First-principles data

Task: estimate the r2SCAN result for HfTaN3 (Pmm2, orthorhombic).
Answer: atomic volume 10.8 Å^3/atom

Task: estimate the r2SCAN result for ZrHgGeTe (P4/nmm).
Answer: atomic volume 25.5 Å^3/atom

Task: estimate the r2SCAN result for SrGa2 (P6/mmm, hexagonal).
Answer: atomic volume 25.7 Å^3/atom

Task: estimate the PBE result for c-BP.
Answer: atomic volume 12.0 Å^3/atom
Experimentally, it has a volume of 11.77 Å³/atom (diffraction).

Task: estimate the PBEsol result for Ga4PN3 (P-43m, cubic).
Answer: atomic volume 13.3 Å^3/atom

Q: What does r2SCAN give for Ba2TbTaO6 (I4/m)?
A: The atomic volume is 15.2 Å^3/atom.

Task: estimate the r2SCAN+rVV10 result for ZrTiSb (P4/nmm, tetragonal).
Answer: atomic volume 20.4 Å^3/atom

Q: What does r2SCAN give for CuGa (P213)?
A: The atomic volume is 13.6 Å^3/atom.

Task: estimate the r2SCAN result for Li4Al3Ge3O12Cl sodalite.
Answer: atomic volume 13.8 Å^3/atom

Q: What does r2SCAN give for PbP2O7 (P212121, orthorhombic)?
A: The atomic volume is 14.1 Å^3/atom.

Q: What does r2SCAN give for NaSbTeO6 (R3, rhombohedral)?
A: The atomic volume is 14.6 Å^3/atom.

Task: estimate the PBE result for NbGeSb (I4/mmm, tetragonal).
Answer: atomic volume 19.6 Å^3/atom

Task: estimate the r2SCAN result for Cs2NaP (P63/mmc, hexagonal).
Answer: atomic volume 39.3 Å^3/atom

Q: What does PBE give for MgHfO3 (R-3, rhombohedral)?
A: The atomic volume is 11.8 Å^3/atom.

Q: What does PBE give for Hf2ZrTi3H6 (Pm) (+1.2% uniaxial strain along [001])?
A: The atomic volume is 11.5 Å^3/atom.

Q: What does PBE give for γ-CuBr?
A: The atomic volume is 23.7 Å^3/atom.
In the lab, it shows a volume of 23.03 Å³/atom (diffraction).

Q: What does r2SCAN give for ScTiN2 (P63/mmc)?
A: The atomic volume is 10.4 Å^3/atom.

Q: What does HSEsol give for Mg3CdS4 (P-43m)?
A: The atomic volume is 22.9 Å^3/atom.

Task: estimate the PET-OMAD-S (machine-learned potential) result for wurtzite BN.
Answer: atomic volume 5.9 Å^3/atom
Measurements on BN (F-43m) find a volume of 5.91 Å³/atom (diffraction).

Task: estimate the PBEsol result for layered LiRhO2 ((0001) biaxial strain, ε = -1%).
Answer: atomic volume 9.2 Å^3/atom

Task: estimate the EAM (force field) result for beta-CoAl.
Answer: atomic volume 13.1 Å^3/atom

Task: estimate the r2SCAN result for SrCa(CO3)2 (P21/m, monoclinic).
Answer: atomic volume 12.5 Å^3/atom
In experiments on SrCa(CO3)2 (Pmc21), the volume is 12.24 Å³/atom (diffraction).

Q: What does r2SCAN give for TlSbTe2 (R-3m, rhombohedral)?
A: The atomic volume is 34.2 Å^3/atom.
When it is measured, the volume is 32.93 Å³/atom (diffraction).

Task: estimate the r2SCAN result for LiFeSe2 (P3m1, trigonal).
Answer: atomic volume 23.2 Å^3/atom

Q: What does PBE give for CaGaSnH (P3m1, trigonal)?
A: The atomic volume is 20.7 Å^3/atom.
When it is measured, the volume is 20.68 Å³/atom (diffraction).

Q: What does r2SCAN give for ThMn12-type YCo12?
A: The atomic volume is 12.1 Å^3/atom.

Task: estimate the PBE result for TmMg3 (R-3m, rhombohedral).
Answer: atomic volume 24.7 Å^3/atom

Q: What does r2SCAN give for Li3In2 (R-3m)?
A: The atomic volume is 18.9 Å^3/atom.
In experiments on Li3In2 (R-3m), the volume is 19.18 Å³/atom (diffraction).

Task: estimate the PET-MAD-S 1.6 (machine-learned potential) result for HfMo3N4 (P-6m2).
Answer: atomic volume 10.3 Å^3/atom

Q: What does r2SCAN give for ZrPtSn (F-43m)?
A: The atomic volume is 21.6 Å^3/atom.

Q: What does r2SCAN give for Ba2AuTl (Fm-3m, cubic)?
A: The atomic volume is 35.2 Å^3/atom.

Task: estimate the r2SCAN result for NaOH (Imm2, orthorhombic).
Answer: atomic volume 9.8 Å^3/atom
Experimentally, NaOH (P21/m) has a volume of 10.98 Å³/atom (diffraction).